Computed values

Task: estimate the r2SCAN + SOC result for valence-band holes in Mg$_3$BiN (Pm$\bar{3}$m) (remark: The undoped crystal's own electrons and holes change the coefficient by 10 μV/K or more up to 10¹⁸ per cm³ at 900 K, and the second set's often at heavier doping and lower temperature too. Those values hang on the gap, and on giving electrons and holes the same relaxation time. r2SCAN usually makes a gap too narrow. HSE06 gives these bands a gap of 0.80 eV).
Answer: Seebeck coefficient at 600 K and a carrier concentration of 1e+18 cm⁻³ 480 uV/K, Seebeck coefficient at 600 K and a carrier concentration of 1e+19 cm⁻³ 287 uV/K, Seebeck coefficient at 600 K and a carrier concentration of 1e+20 cm⁻³ 121 uV/K and Seebeck coefficient at 600 K and a carrier concentration of 1e+21 cm⁻³ 48 uV/K

Q: What does r2SCAN give for Mn2Co21B6 (Fm-3m)?
A: The maximum on-site magnetic moment is 3.46 μB, the μ$_{0M}$ is 1.496 T, the spin polarization ratio at the Fermi energy (absolute value) is 49 % and the energy advantage of parallel spin alignment over the best alternative arrangement is 22 meV per magnetic atom.

Q: What does r2SCAN give for Ta$_4$WMn$_5$ (P4/mmm)?
A: The density of states at the Fermi energy including spin-orbit interaction is 0.27 per eV per atom and the binding energy per atom relative to free atoms (SOC included) is 5.44 eV/atom.

Task: estimate the HSE06 result for CeZrN$_2$Te (P2$_1$/m).
Answer: theoretical minimum direct band gap 1.17 eV, theoretical E$_g$ (with SOC) 1.05 eV and theoretical minimum direct band gap with spin-orbit coupling 1.06 eV

Q: What does r2SCAN+rVV10 give for KLaS$_2$ (R$\bar{3}$m) (at a temperature of 600 K)?
A: The phonon thermal conductivity (κ$_{ph}$) is 2.0 W/mK, the lattice thermal conductivity without isotope scattering is 2.0 W/mK, the lattice thermal conductivity at a grain size of 100 nm is 1.6 W/mK, the lattice component of thermal diffusivity is 1.4 mm²/s, the heat capacity at constant volume (C$_v$) is 1.43 MJ/(m³ K) and the heat-capacity-weighted phonon–phonon linewidth in per cent of frequency is 3.9.

Q: What does r2SCAN (on a learned potential's structures, which DFT didn't relax again where its forces were small, with any size correction from that potential's own relaxations) give for SmAsO$_4$ (I4$_1$/a)?
A: The migration energy E$_m$ for 3D diffusion of H_i is 0.437 eV.

Task: estimate the r2SCAN+U+rVV10 result for NaCo₂(SO₃)₂(OH)·H₂O (P-1).
Answer: net spin moment 0.00 μB per atom

Task: estimate the r2SCAN+U result for CaNi$_2$F$_6$ (P$\bar{3}$1m).
Answer: average volume of calcium atoms by Bader partitioning 12.0 Å^3, average volume of nickel atoms by Bader partitioning 8.7 Å^3 and average volume of fluorine atoms by Bader partitioning 14.1 Å^3

Task: estimate the PBE0 result for interstitial H next to interstitial O in hexagonal La2O3 (P-3m1).
Answer: binding energy of the complex (positive if bound) for H$_{\mathrm{i}}^{•}$ + O$_{\mathrm{i}}^{×}$ -> (H$_{\mathrm{i}}$-O$_{\mathrm{i}}$)$^{•}$ 0.00 eV and binding energy of the complex (positive if bound) for H$_{\mathrm{i}}^{•}$ + O$_{\mathrm{i}}$′′ -> (H$_{\mathrm{i}}$-O$_{\mathrm{i}}$)′ 0.89 eV

Q: What does r2SCAN+rVV10 with HSE06 band edges give for the hexagonal Co (0001)/rhombohedral B (10$\bar{1}$1) contact (remark: this method failed a lab check: a barrier's change between two metals on one substrate)?
A: The n-type Schottky barrier is 1.57 eV and the p-type Schottky barrier is 0.483 eV.

Q: What does r2SCAN give for the (0 1 0) surface of La$_3$CS$_2$ (Fddd) (top layer La, then LaCS$_2$)?
A: The mean in-plane tensile surface stress is 1.2 N/m.

Task: estimate the r2SCAN result for Ba$_6$InSn$_2$ (Immm).
Answer: closest Sn–Sn contact distance 2.96 Å, minimum Ba–Sn interatomic distance 3.49 Å and minimum Ba–In interatomic distance 3.78 Å

Task: estimate the HSE06 result for holes in TlHoSe2 (R-3m).
Answer: peak τ-scaled power factor σS²/τ at room temperature 2.4 ×10¹⁰ W/(m K² s), peak τ-scaled power factor σS²/τ at 600 K 6.7 ×10¹⁰ W/(m K² s) and peak τ-scaled power factor σS²/τ at 900 K 12 ×10¹⁰ W/(m K² s)

Task: estimate the r2SCAN result for VPt7 (Fm-3m) (at 4 GPa).
Answer: density of states N(E) averaged over approximately E$_F$ ± 0.2 eV 1.268 states/eV per atom, spin polarization around the Fermi energy 28.82 % and largest single-site spin moment (m$_{max}$) 1.943 μB

Q: What does r2SCAN+rVV10 give for Fm-3m ScB12(110) on Pnma GeS(001)?
A: The shortest interatomic distance across the interface is 1.86 Å and the dipole potential step across the interface is 1.10 eV.

Task: estimate the r2SCAN+rVV10 result for beta-cristobalite SiO$_2$ (I$\bar{4}$2d) (+2% [110] uniaxial strain).
Answer: theoretical min. direct gap 6.474 eV
Experimentally, unstrained SiO2 (P42/mnm) has an optical gap of 8.75 eV (single crystal, 290 K, optical absorption threshold).

Task: estimate the r2SCAN result for PrNd$_2$Pm$_3$N$_6$ (C2/m).
Answer: hole effective mass at 2° from the a* axis 0.47 mₑ and hole mass transverse to that direction 0.45 mₑ

Q: What does r2SCAN give for Ruddlesden-Popper Sr$_2$SnO$_4$ (I4/mmm)?
A: The ν of the strongest IR band is 258 1/cm, the intensity of the strongest IR band is 1216 km/mol, the total integrated IR intensity is 4709 km/mol and the highest LO frequency of the IR-active modes is 775 1/cm.

Task: estimate the PBEsol result for Ni$_3$Cu (R$\bar{3}$m).
Answer: volume per atom 10.6 Å³ per atom

Task: estimate the r2SCAN result for Hf$_2$Cr$_4$Zn$_3$C$_3$ (C2/c).
Answer: per-atom electron population of the occupied Hf(5d) states 3.1, normalized first moment of the occupied Hf 5d projected density of states about E$_F$ -3.03 eV, per-atom electron population of the occupied Cr(3d) states 5.1, normalized first moment of the occupied Cr 3d projected density of states about E$_F$ -2.36 eV, per-atom electron population of the occupied Zn(3d) states 9.9 and normalized first moment of the occupied Zn 3d projected density of states about E$_F$ -7.20 eV

Task: estimate the r2SCAN result for NaP (P2$_1$2$_1$2$_1$).
Answer: dominant Raman mode frequency 356 1/cm, integrated intensity of the strongest Raman line as a percentage of the total 15, absolute Raman efficiency of the dominant peak 560 ×10⁻⁹ per cm per sr, total Raman efficiency S$_{tot}$ 3700 ×10⁻⁹ per cm per sr and ⟨ε$_∞$⟩ 7.00

Task: estimate the r2SCAN result for raspite-type PbWO$_4$.
Answer: average self-force constant of Pb 89 N/m, average self-force constant of W 756 N/m and average self-force constant of O 235 N/m

Q: What does r2SCAN+rVV10 give for C$_6$H$_{12}$N$_2$S$_2$ (P2$_1$/c)?
A: The shear modulus is 7.3 GPa, the tensile modulus is 18.8 GPa, the transverse contraction ratio is 0.29, the ρ is 1.50 g/cm³, the incompressibility K is 14.5 GPa and the universal elastic anisotropy (A$_U$) is 1.3.

Q: What does r2SCAN give for YbGeTeO$_6$ (P312)?
A: The net spin moment is 0.00 μB per atom.